Calculated properties

We ran hybrid DFT (HSE06) on rhombohedral K<sub>2</sub>RbScI<sub>6</sub> (space group R3, no. 146) and found that its computed band gap is 3.90 eV.

We ran DFT (r2SCAN) on Ca3ZnON2 (space group P4/mmm) and found that its computed band gap is 0.84 eV.

We ran hybrid DFT (HSE06) on trigonal LaIn(PO<sub>4</sub>)<sub>2</sub> (space group P-3, no. 147) and found that its computed band gap is 6.28 eV.

We ran hybrid DFT (HSE06) on triclinic Pb<sub>7</sub>Ni<sub>8</sub>GaI<sub>8</sub>O<sub>48</sub> (space group P1, no. 1) and found that its computed band gap is 1.80 eV.

We ran DFT (r2SCAN) on Ti5Pd3 (space group P4/mmm) and found that its computed band gap is 0.00 eV.

We ran hybrid DFT (HSE06) on rhombohedral SrAg<sub>2</sub>Ga (space group R-3m, no. 166) (+1.6% [1-100] uniaxial strain) and found that its computed band gap is 0.00 eV.

We ran SCAN on monoclinic SnPt<sub>3</sub>Te<sub>8</sub> (space group P2/m, no. 10) (biaxially strained by -4.5% in the (010) plane) and found that its computed band gap is 0.00 eV.

We ran r2SCAN+D4 on SrCu2O2 (space group I41/amd) (+1.6% uniaxial strain along [110]) and found that its computed band gap is 2.02 eV. In the lab, unstrained SrCu2O2 (I41/amd) shows a band gap of 3.3 eV.

When tetragonal Zr<sub>3</sub>SiO<sub>8</sub> (space group I-42m, no. 121) is calculated with hybrid DFT (HSE06), the computed band gap is 5.66 eV.

When rhombohedral V<sub>6</sub>MoSe<sub>14</sub> (space group R3, no. 146) is calculated with hybrid DFT (HSE06), the computed band gap is 0.82 eV.

We ran hybrid DFT (HSE06) on CaIn2P2 (space group P63/mmc) and found that its computed band gap is 1.16 eV.

When monoclinic RbNaCeS<sub>3</sub> (space group P2<sub>1</sub>/m, no. 11) is calculated with hybrid DFT (HSE06), the computed band gap is 2.21 eV.